| crystal | space group | system | lab value | theory | remark | result |
|---|---|---|---|---|---|---|
| HZO (HfZrO4) | P21/m | - | - | DFT (PBE) | doubtful | directionally averaged hole effective mass (harmonic mean) 1.707 m0 |
| Tb3Fe2N5 | Immm | - | - | DFT (r2SCAN) | - | density 8.85 g cm⁻³; formation energy ΔE_cp relative to the most competing phases 27 meV/atom |
| rock-salt ZrN | Fm-3m | -1.5% biaxial strain in the (001) plane | unstrained ZrN (Fm-3m): electron–phonon coupling constant 0.67; unstrained ZrN (fcc, Fm-3m): resistivity 21 μΩ cm | DFT (r2SCAN) | - | phonon-induced electrical resistivity parallel to the basal plane at 300 K 12.26 micro-ohm cm; c-axis ρ_e-ph at 300 K 15.62 micro-ohm cm; dimensionless electron–phonon coupling λ_el-ph 0.817; conduction-electron mean free path at 300 K 5.176 nm |
| ScMoIBr5 | Pmma | - | - | r2SCAN+U+rVV10 | - | theoretical minimum direct band gap 1.80 eV |
| calcium metaborate (CaB2O4) | P21 | - | CaB2O4 (II, Pccn): density 2.885 g/cm³ (high-pressure form) | DFT (r2SCAN) | - | density 3.32 g cm⁻³; formation energy ΔE_cp relative to the most competing phases 43 meV/atom; cohesive energy (E_coh) 6.58 eV atom⁻¹ |
| Ge2SiC | P-4m2 | - | - | DFT (PBEsol) | - | bulk elastic modulus 111 GPa |
| DyRhBi | F-43m | - | - | DFT (PBEsol) | 4f moments left out | total magnetic moment per atom 0.00 μ_B/atom |
| YMnGe | P63/mmc | - | - | DFT (r2SCAN) | - | max. atomic moment 3.80 μB; volume magnetization μ_0M 0.00 T; magnitude of the spin polarization at the Fermi level 0.0 %; min(E_non-FM) − E_FM -121.2 meV per magnetic atom |
| ZnAlCrS4 | Imma | - | - | DFT (PBEsol) | doubtful: it includes the strain energy of another functional's geometry | mixing energy relative to ZnCr2S4 and ZnAl2S4 in the I41/amd structure -3.725 meV/atom |
| HgPd2Se3 | R-3m | - | - | hybrid DFT (HSE06) | - | theoretical minimum direct band gap 0.72 eV |
| NbRu2Be | Fm-3m | - | - | DFT (r2SCAN) | - | density 9.34 g cm⁻³; cohesive energy (E_coh) 6.05 eV atom⁻¹; total density of states (TDOS) at E_F 0.69 per eV per atom |
| Ce2ThBr10 | I4/mmm | - | - | r2SCAN+U | - | atomic volume 34.3 Å3/atom |
| CrB-type calcium monosilicide | - | - | density 2.32 g/cm³ (orthorhombic) | DFT (r2SCAN) | - | density 2.39 g cm⁻³; formation energy ΔE_cp relative to the most competing phases -64 meV/atom; cohesive energy (E_coh) 3.98 eV atom⁻¹; total density of states (TDOS) at E_F 0.37 per eV per atom |
| boron nitride (BN) | Fmm2 | two-dimensional (2D) nanosheet, 3 monolayers | BN (hexagonal, P63/mmc): band gap 5.9 eV (monolayer, 298 K, approximate value) | optB88-vdW | - | theoretical band gap E_g 3.97 eV |
| BaSrNH | P63mc | - | - | r2SCAN+rVV10 | - | atomic volume 20.9 Å3/atom |
| K2HgO2 | I4/mmm | - | volume 21.42 Å³/atom (diffraction) | DFT (r2SCAN) | - | atomic volume 21.3 Å3/atom |